DFT results

DFT-r2SCAN run on Zr2TaC2 (C2/c, no. 15) finished: reflectance (450 nm) = 42 %, reflectance (550 nm) = 45 %, reflectance (633 nm) = 47 %, reflectance (650 nm) = 48 %
DFT-r2SCAN run on HfTaC (Pnma, no. 62) finished: calculated band gap = 0.00 eV
DFT-HSE06 run on scheelite-type BaMoO4 finished: volume = 16.8 Å³ per atom [lab value: volume 16.67 Å³/atom (298 K, diffraction)]
an estimate of Ce³⁺'s light (r2SCAN+U ΔSCF and a learned potential's force constants, scaled to measurement) run on Sr2Al2O5 (Ima2, no. 46) finished: estimated energy of Ce³⁺'s 5d-4f emission = 2.65 eV
DFT-r2SCAN run on Cd3ZnSe4 (R3m), at 2 GPa finished: lowest optical phonon at the zone centre (negative if imaginary) = 24.85 cm⁻¹
DFT-r2SCAN run on Ba2Zn(BO3)2 (C2/m) (remark: has imaginary modes) finished: most imaginary phonon frequency = -25 cm-1, highest phonon frequency = 1329 cm-1, highest longitudinal phonon frequency at gamma = 1329 cm-1
DFT-HSE06 run on C-type InP3O9 (Cc, no. 9) finished: calculated least direct gap = 6.65 eV, calculated band gap with spin-orbit coupling = 6.65 eV [lab value: InP3O9 (phase not stated): band gap 5.6 eV]
r2SCAN shifted to the HSE06 gap run on ordered Rb1.5K0.5RuO4 (P-3m1, no. 164) finished: refractive index at 589 nm (across c) = 1.89, refractive index at 589 nm (along c) = 1.95